Simulation summary

DFT-PBEsol gives rhombohedral TiNbRu₂ in #166 a magnetization M of 0.00 μB/atom.
PBE+D3(BJ)-ATM gives w-BN in P63mc a lowest zone-centre optic mode frequency (negative when imaginary) of 473.2 1/cm, a ⟨ε_∞⟩ of 4.611, a mean long-wavelength refractive index of 2.147 and a birefringence Δn (n_e − n_o) of 0.037. When BN (hexagonal layered (hBN), P63/mmc) is measured, the size of the birefringence is 0.9 (single crystal, at 250 nm, optically negative, imaging spectroscopic ellipsometry). When BN (phase not stated) is measured, the refractive index is 2.117 (at 589 nm, 4-coordinate polymorph). When BN (zincblende, F-43m) is measured, the electronic permittivity is 4.5.
DFT (LDA) predicts that a nanosheet of rhombohedral germanium(II) iodide in #166 (3-layer) has a cleavage energy E_cl of 0.14 J m-2.
DFT-r2SCAN gives Ba2LaVO6 in Cmc21 a density of 5.06 g cm⁻³, an energy relative to competing phases of 39 meV per atom and a cohesive energy of the solid of 6.18 eV/atom.